When MnO4U in Cmmm is calculated with r²SCAN, the volume per atom is 12.9 Å³/atom. Experiment gives MnO4U (Imma) a volume of 13.06 Å³/atom (diffraction).

We ran MACE-MPA-0+D3(BJ) (machine-learned potential) on KNaTa2O6 in Fm-3m and found that its volume per atom is 12.7 Å³/atom.

When In2Na2S6Si in Cc is calculated with r²SCAN, the volume per atom is 25.3 Å³/atom. In experiments on it, the volume is 24.43 Å³/atom (293 K, diffraction).

We ran r²SCAN on AuNa2P in Cmcm and found that its volume per atom is 21.3 Å³/atom.

When CK2O7PSb in P21/m is calculated with r²SCAN, the volume per atom is 17.3 Å³/atom.

We ran r²SCAN on Au2O10Pd7 in P-1 and found that its volume per atom is 13.1 Å³/atom.

We ran BEEF-vdW on SSe5SnZr2 in Cm (under biaxial strain of +0.8% in the (001) plane) and found that its volume per atom is 28.8 Å³/atom.

We ran r²SCAN on AgCoLa4 in P21/m and found that its volume per atom is 29.6 Å³/atom.

We ran r²SCAN on K2TlLaO4 in P2/m and found that its volume per atom is 17.1 Å³/atom.

When C10H8Cl2N2O3S2Sb2 in P-1 is calculated with r²SCAN+rVV10, the volume per atom is 13.9 Å³/atom.

When Ca2IrNbO6 in Fm-3m is calculated with r²SCAN, the volume per atom is 12.4 Å³/atom.

We ran r²SCAN+rVV10 on AmFrTe4 in P4/nbm and found that its volume per atom is 38.5 Å³/atom.

We ran N12 on Ba6Cd2In3Na in Immm and found that its volume per atom is 38.3 Å³/atom.

When LaO8Ta2Y in P2 (under biaxial strain of +1.2% in the (001) plane) is calculated with PBEsol, the volume per atom is 13.0 Å³/atom.

We ran r²SCAN on CrNaSSe in R3m and found that its volume per atom is 19.2 Å³/atom.

When Mn3O8Sr2 in C2/m is calculated with r²SCAN+U, the volume per atom is 12.5 Å³/atom.

We ran r²SCAN on N4SnY2Zn in Pm and found that its volume per atom is 15.8 Å³/atom.

When Cs3O8P2Pu in C2/m is calculated with r²SCAN, the volume per atom is 18.5 Å³/atom.

We ran r²SCAN on Sc2CoNi in Amm2 and found that its volume per atom is 16.6 Å³/atom.

We ran r²SCAN on Hf3N2Ta in Cmcm and found that its volume per atom is 14.8 Å³/atom.

We ran r²SCAN on CoTi2S4 in C2/m and found that its volume per atom is 16.3 Å³/atom.

We ran r²SCAN on Li3Pt2Si in I41/amd and found that its volume per atom is 13.0 Å³/atom.

When MgO6SnTe in P-31c is calculated with r²SCAN, the volume per atom is 11.7 Å³/atom.

We ran r²SCAN on tetragonal C2Y and found that its volume per atom is 13.9 Å³/atom. Experimentally, it has a volume of 13.95 Å³/atom (diffraction).

When C14H4S12 in P-1 is calculated with r²SCAN+D3(BJ), the volume per atom is 15.1 Å³/atom. When it is measured, the volume is 15.67 Å³/atom (292 K, diffraction).

When cristobalite-type AsBO4 in I-4 is calculated with r²SCAN+rVV10, the volume per atom is 11.2 Å³/atom. Experiment gives AsBO4 (I-4) a volume of 11.26 Å³/atom (diffraction).

We ran r²SCAN+rVV10 on Rb2Pa2NpSe6 in C2/m and found that its volume per atom is 34.2 Å³/atom.

When stannite-type CdCu2Se4Sn is calculated with HSE06, the volume per atom is 24.8 Å³/atom. Measurements on it find a volume of 24.26 Å³/atom (diffraction).

We ran PET-OMat-S (machine-learned potential) on GaLaNi4 in Cmmm and found that its volume per atom is 14.8 Å³/atom.

When Li2AsF in Cmcm (no spin) is calculated with r²SCAN+rVV10, the volume per atom is 18.3 Å³/atom.

We ran SOGGA11 on Ta6W4CuRh in I4/mmm and found that its volume per atom is 16.9 Å³/atom.

We ran LDA on 1T-NbS2 in P-3m1 (at 0.5 GPa) and found that its volume per atom is 17.7 Å³/atom.